{"compound": "AgFeV₂O₇", "space_group": "No. 2", "method": "r²SCAN+U", "incompressibility [GPa]": 90}
{"compound": "cubic CaSiO₃ perovskite", "space_group": "No. 221", "method": "r²SCAN", "incompressibility [GPa]": 244, "expt.": "bulk modulus = 236 GPa (perovskite, X-ray diffraction compression)"}
{"compound": "ReRh2", "space_group": "Immm", "method": "HISS", "incompressibility [GPa]": 369}
{"compound": "KNaNb₂O₆", "space_group": "No. 38", "method": "GGA-PBEsol", "incompressibility [GPa]": 147, "expt.": "KNaNb2O6 (alloy, Amm2): bulk modulus = 120.3 GPa (98% dense, resonant ultrasound spectroscopy)"}
{"compound": "ordered HgS₀.₂₅Se₀.₇₅", "space_group": "No. 156", "system": "on the lattice of Cd4SSe3", "method": "GGA-PBEsol", "incompressibility [GPa]": 61}
{"compound": "PdPt₂Bi₄", "space_group": "No. 12", "method": "r²SCAN+rVV10", "incompressibility [GPa]": 80}
{"compound": "CsCdIrCl₆", "space_group": "No. 149", "method": "vdW-DF-cx", "incompressibility [GPa]": 22}
{"compound": "BiAlV₂O₈", "space_group": "No. 164", "method": "r²SCAN", "incompressibility [GPa]": 118}
{"compound": "HfTi₄NbN₆", "space_group": "No. 123", "method": "PET-OMAD-S (machine-learned potential)", "incompressibility [GPa]": 255}
{"compound": "Ni₄CuAl₃", "space_group": "No. 123", "method": "PET-OMat-S (machine-learned potential)", "incompressibility [GPa]": 162}
{"compound": "Y₃Rh₂Ag", "space_group": "No. 123", "method": "r²SCAN", "incompressibility [GPa]": 95}
{"compound": "LaAuSe", "space_group": "No. 129", "method": "r²SCAN+rVV10", "incompressibility [GPa]": 77}
{"compound": "ErBO₃", "space_group": "No. 2", "method": "r²SCAN+rVV10", "incompressibility [GPa]": 173}
{"compound": "Mo₂CoRh₅", "space_group": "No. 38", "method": "MACE-MPA-0 (machine-learned potential)", "incompressibility [GPa]": 289}
{"compound": "Ba₂V₃HP₆O₂₂", "space_group": "No. 2", "method": "r²SCAN+U", "incompressibility [GPa]": 77}
{"compound": "SiB₂₄C", "space_group": "No. 118", "method": "r²SCAN", "incompressibility [GPa]": 210}
{"compound": "Nb2CTeSe", "space_group": "P3m1", "method": "r²SCAN+rVV10", "incompressibility [GPa]": 68}
{"compound": "Ba₂AlGe₂", "space_group": "No. 72", "method": "r²SCAN", "incompressibility [GPa]": 34}
{"compound": "Ti₂Co₃CuGa₂", "space_group": "No. 132", "method": "GGA-PBEsol", "incompressibility [GPa]": 188}
{"compound": "ScV₂B₆", "space_group": "No. 191", "method": "GGA-PBEsol", "incompressibility [GPa]": 261}
{"compound": "YLuCl₂Br₄", "space_group": "No. 5", "method": "rev-vdW-DF2", "incompressibility [GPa]": 12}
{"compound": "Y₃NiZn₃Ge₂", "space_group": "No. 189", "method": "r²SCAN", "incompressibility [GPa]": 89}
{"compound": "Ag₂HgPbS₂TeSe", "space_group": "No. 1", "method": "MACE-MPA-0 (machine-learned potential)", "incompressibility [GPa]": 40}
{"compound": "BaPd₃Ga₂", "space_group": "No. 191", "method": "r²SCAN", "incompressibility [GPa]": 102}
{"compound": "Co₆RhIr", "space_group": "No. 187", "method": "r²SCAN", "incompressibility [GPa]": 241}
{"compound": "Ba₂Sr₂Ca₃", "space_group": "No. 166", "method": "r²SCAN", "incompressibility [GPa]": 12}
{"compound": "Ni8GaAl", "space_group": "P4/mmm", "method": "r²SCAN", "incompressibility [GPa]": 205}
{"compound": "Ti₃Ga₂N", "space_group": "No. 213", "method": "GGA-PBEsol", "incompressibility [GPa]": 172}
{"compound": "FeCo₂", "space_group": "No. 12", "method": "r²SCAN", "incompressibility [GPa]": 198}
{"compound": "Ca₂La₂Ir", "space_group": "No. 123", "method": "GGA-PBEsol", "incompressibility [GPa]": 43}
{"compound": "RhPdCuZn", "space_group": "No. 216", "method": "r²SCAN", "incompressibility [GPa]": 185}
{"compound": "BaSc₂Bi₂O", "space_group": "No. 123", "method": "r²SCAN+rVV10", "incompressibility [GPa]": 59}